Simulation summary

When unstrained Co2FeAl (Fm-3m) is measured, the saturation moment per atom is 1.35 μB (polycrystal, 4.2 K, SQUID magnetometry).
Task: estimate the LDA result for Co2FeAl in Fm-3m (+1.5% uniaxial strain along [111], other dimensions held).
Answer: net spin moment 1.22 Bohr magnetons per atom

Q: What does r²SCAN give for tetragonal Br2ClInMg in P4/mmm, No. 123 (+3% uniaxial strain parallel to [110])?
A: The lowest optical phonon frequency at Γ (imaginary shown as negative) is -32.99 cm-1.

Q: What does r2SCAN+U give for monoclinic CNa3NiO7Si in P2_1/m, No. 11?
A: The E_hull is 40 meV per atom and the calculated density is 3.19 g cm⁻³.

Q: What does r2SCAN+D3(BJ) give for rhombohedral LiSeTeY in R3m, No. 160?
A: The static relative permittivity is 18.0.

Q: What does r2SCAN+U give for triclinic MgO10V4 in P-1, No. 2 (remark: without LO-TO splitting)?
A: The highest Γ-point phonon frequency is 1001 cm-1.

Q: What does r²SCAN give for cubic MnSe8V4 in F-43m, No. 216?
A: The dE_g/dP is 4.3 meV/GPa, the calculated dE_g/d ln V is -0.26 eV, the calculated derivative of the smallest direct gap with respect to ln V is -0.26 eV, the d(log moment)/d(log volume) is 0.33 and the K is 61.4 GPa.

Task: estimate the PET-OMat-S (machine-learned potential) result for rhombohedral ordered Ga0.5Al0.5As0.5Sb0.5 in R3m, No. 160 (under +4.5% shear between [11-20] and [0001]) (remark: without LO-TO splitting).
Answer: highest Γ-point phonon frequency 351 cm-1

Task: estimate the r2SCAN with spin–orbit coupling result for cubic Fe4NbPd in F-43m, No. 216.
Answer: μ₀M_spin 1.34 T

Q: What does MACE-MPA-0 (machine-learned potential) give for hexagonal C3NSc5 in P6_3mc, No. 186 (under +4.5% shear between [0001] and [1-100])?
A: The lowest optical phonon frequency at Γ (imaginary shown as negative) is 57.50 cm-1.

Task: estimate the GGA-PBEsol result for B2 AlIr.
Answer: atomic volume 13.4 Å³/atom

Task: estimate the r²SCAN result for rhombohedral N2ThZn in R-3m, No. 166.
Answer: zz component of the Zn electric-field-gradient tensor in its principal axis system -21.3 ×10²¹ V/m², asymmetry parameter η of the Zn EFG tensor 0.00, magnitude of the Zn quadrupole coupling constant 62.8 MHz, highest NQR transition frequency for Zn 18.8 MHz, zz component of the Th electric-field-gradient tensor in its principal axis system 60.0 ×10²¹ V/m² and asymmetry parameter η of the Th EFG tensor 0.00

Task: estimate the r2SCAN+rVV10 result for the orthorhombic PSbSr3 (1 0 0) surface in Pnma, No. 62 (outermost layer 2 Sr, subsurface Sb).
Answer: empty surface state depth below EC 0.40 eV and direction-averaged surface stress (tensile positive) 0.0 N/m